lithium fluoride in P6_3/mmc, #194
functional: r²SCAN, of the electrons alone, at long wavelengths
Δn: 0.004
refractive index (RI): 1.365
observed: LiF (Fm-3m): refractive index = 1.3915 (single crystal, at 589 nm, 293 K)

SnMoO4 in I41md
functional: HSEsol, of the electrons alone, at long wavelengths
Δn: 0.250
refractive index (RI): 2.629

rock-salt ScN in Fm-3m
functional: r²SCANh, of the electrons alone, at long wavelengths
Δn: 0.000
refractive index (RI): 2.987
observed: refractive index = 2.46

Li7I8 in C2, #5
functional: r²SCAN, of the electrons alone, at long wavelengths
Δn: 0.136
refractive index (RI): 1.784

ferroelectric lithium metatantalate
functional: r²SCANh, of the electrons alone, at long wavelengths
Δn: 0.001
refractive index (RI): 2.097
observed: size of the birefringence = 0.006 (single crystal, at 589 nm), refractive index = 2.18 (single crystal, at 633 nm, listed as n0)

defect chalcopyrite cadmium gallium telluride
functional: r²SCANh, of the electrons alone, at long wavelengths
Δn: 0.027
refractive index (RI): 2.824
observed: refractive index = 3 (spectroscopic ellipsometry)

Zn2GeSiAs4 in I-4, #82
functional: HSE06, of the electrons alone, at long wavelengths
Δn: 0.044
refractive index (RI): 3.329

Ra2CoO3 in Immm, #71
functional: HSE06, on the structure from r²SCAN+rVV10, of the electrons alone, at long wavelengths
Δn: 0.030
refractive index (RI): 2.080

BaPbTi2O6 in Amm2, #38
functional: r²SCANh, of the electrons alone, at long wavelengths
Δn: 0.126
refractive index (RI): 2.346

Al3CrO6 in R3, #146
functional: HSE06, on the structure from r²SCAN+U, of the electrons alone, at long wavelengths
Δn: 0.012
refractive index (RI): 1.881

Li5Sc4NbRh4CdSn5 in I-4, #82
functional: r²SCANh, of the electrons alone, at long wavelengths
Δn: 0.002
refractive index (RI): 4.675

PZT 75/25 in Pm, #6
functional: HSE06, of the electrons alone, at long wavelengths
Δn: 0.062
refractive index (RI): 2.289

LiHoMgWN4 in I-4, #82
functional: r²SCAN, of the electrons alone, at long wavelengths
Δn: 0.190
refractive index (RI): 2.312

CrP2O7 in P21
functional: HSE06, on the structure from r²SCAN+U, of the electrons alone, at long wavelengths
Δn: 0.252
refractive index (RI): 1.904

NaSrCdAlS4 in Pc
functional: r²SCAN, of the electrons alone, at long wavelengths
Δn: 0.105
refractive index (RI): 2.110